DFT results

## IrTe2 [P-3m1]
rev-vdW-DF2 results
theoretical E_gap: 0.00 eV
measured: IrTe2 (C2/m): band gap 0 eV (a metal, no gap)

## CeAgGe [P6_3mc, no. 186], T/K = 600
r²SCAN results
intragranular κ_lat along the a axis (grain size 100 nm): 1.1 W/(m·K)
intragrain lattice thermal conductivity along b for a grain size of 100 nm: 1.1 W/(m·K)
lattice thermal conductivity along the c axis within a single 100 nm grain: 1.0 W/(m·K)

## Pd5PbP [P4/mmm, no. 123]
r²SCAN results
E_form: -0.44 eV atom⁻¹

## AgCu4(AsO4)3 [C2/c, no. 15], T/K = 300
r²SCAN results
median speed of the phonons responsible for heat conduction along the hardest heat-flow direction: 1.4 km s⁻¹
median relaxation time τ of the heat carriers in the most thermally resistive direction: 9.3 ps

## Mn2NiO8, substitutional Tc impurity at the Mn site in a sheet, 1 in every 6 substituted
HSE12 results
CBM depth below vacuum: 6.19 eV

## FeMoS4Cl [P4/nmm, no. 129]
r2SCAN+rVV10 results
cell volume per atom: 25.3 Å3/atom

## Sr2Ir2AlSi [P4mm, no. 99], 193Ir Mössbauer effect
r²SCAN results
Ir IS vs. Ir metal: 0.10 mm/s

## BaSn5 [P6/mmm, no. 191]
r²SCAN results
cell volume per atom: 30.4 Å3/atom

## Ca6Sn2NCl [Fm-3m, no. 225]
r2SCAN+rVV10 results
average QTAIM charge of Ca: 1.35 e
average QTAIM charge of Sn: -2.53 e
average QTAIM charge of N: -2.04 e
average QTAIM charge of Cl: -0.99 e

## Ti2NiAl8 [P4/mmm, no. 123]
GGA-PBEsol results
frequency of the lowest Γ-point optical mode (negative values denote imaginary frequencies): 135.2 cm-1
ρab (phonon-limited, 300 K): 21.71 μΩ cm
phonon contribution to the c-axis resistivity at room temperature: 43.06 μΩ cm
EPC constant λ: 0.375
mean free path le of conduction electrons at room temperature: 5.922 nm

## BaSb [P-6m2, no. 187]
PET-OMAD-S (machine-learned potential) results
frequency of the lowest Γ-point optical mode (negative values denote imaginary frequencies): 76.76 cm-1

## CoCrSbO6 [P4_2nm, no. 102]
r2SCAN+U results
hole effective mass mh* in the (001) plane: 7.1 m₀
m*h,∥c: 18 m₀

## Ti4CAs2 [Pbam, no. 55]
r²SCAN results
resistivity–mean free path product along the worst axis: 38.0 ×10⁻¹⁶ Ω m²
current spin polarisation P: 29 %

## BaCaPd4Sn2 [P-6m2]
r²SCAN results
remark: metallic, and in good metals electrons carry most of the heat
Pugh ratio (K/G): 2.07
longitudinal wave velocity: 3.46 km s⁻¹
transverse speed of sound: 1.88 km s⁻¹
average sound speed v_avg: 2.09 km s⁻¹
θD: 217 K
minimum lattice thermal conductivity: 0.49 W/(m·K)

## Li2SiS3 [Cc]
r2SCAN+D3(BJ) results
E_form: -1.27 eV atom⁻¹

## CaCo2In3 [Cmcm, no. 63]
r²SCAN results
Ca local moment: -0.03 μ_B
Co local moment: 1.66 μ_B